First-principles data

KH2PO4 (Fdd2)
functional: r2SCAN
magnetization M: 0.00 Bohr magnetons per atom

In$_{2}$PAs (No. 122)
functional: PBEsol
heat of formation: -0.20 eV per atom

Zr$_{2}$CsSe$_{6}$ (No. 71)
functional: PBEsol
magnetization M: 0.00 Bohr magnetons per atom

KLiP2O6 (P21/c)
functional: r2SCAN+rVV10
atomic volume: 13.5 Å^3/atom
measured: volume 13.83 Å³/atom (diffraction)

C (Fd-3m)
functional: LDA
atomic volume: 5.5 Å^3/atom
measured: volume 5.67 Å³/atom (323 K, diffraction)

TcCrBiSrO$_{6}$ (No. 146)
functional: r2SCAN+U
theoretical VBM–CBM gap: 1.16 eV

Zn$_{2}$Sr (No. 191)
functional: r2SCAN
solar absorptance α$_{s}$ (flat surface): 27 %
−ε′/ε″ (555 nm): 1.73
optical reflectivity at a wavelength of 555 nm: 65 %
luminous transmittance in daylight (10 nm film): 51 %
ΔR between polarizations at 555 nm: 54 points
ratio of the second-largest to the largest principal plasma energy: 1

chalcopyrite GaCuS$_{2}$
functional: r2SCAN+rVV10
energy release (−ΔE) on reactive uptake of O$_{2}$: 4.17 eV per molecule
relative mass taken up as O$_{2}$ in the first step: 6.1 %

Nb$_{2}$SeS$_{3}$ (No. 164)
functional: r2SCAN
calculated density: 4.73 g/cm3
energy relative to competing phases: 44 meV/atom
atomization energy per atom: 5.16 eV per atom
density of states at the Fermi energy: 0.58 per eV per atom

Zr$_{2}$MnLi$_{4}$I$_{12}$ (No. 162)
functional: r2SCAN+rVV10
atomic volume: 32.1 Å^3/atom

PbB$_{2}$O$_{3}$F$_{2}$ (No. 157)
functional: r2SCAN
isotropic average of the lattice thermal conductivity tensor at 300 K without isotopic disorder (phonon Boltzmann equation, r2SCAN meta-GGA): 9.33 W/(m·K)
4-phonon to total scattering rate ratio for heat-carrying modes (phonon BTE, r2SCAN, 300 K): 12 %

Mg4Pt3 (P4/mmm)
functional: r2SCAN
heat of formation: -0.79 eV per atom